Calculated properties

When CNNaO (#160) is calculated with PBEsol, the lowest ω_opt(Γ) (< 0 if imaginary) is 116.8 cm^-1, the mean linear thermal expansivity at room temperature is 38.07 ×10⁻⁶ K⁻¹, the α_⊥c(300 K) is 52.91 ×10⁻⁶ K⁻¹, the linear thermal expansivity along c at room temperature is 8.392 ×10⁻⁶ K⁻¹, the Grüneisen coefficient at a temperature of 300 K is 1.306 and the constant-pressure heat capacity at room temperature is 75.56 J/(mol K). In experiments on it, the heat capacity is 86.6 J/(mol K) (298 K).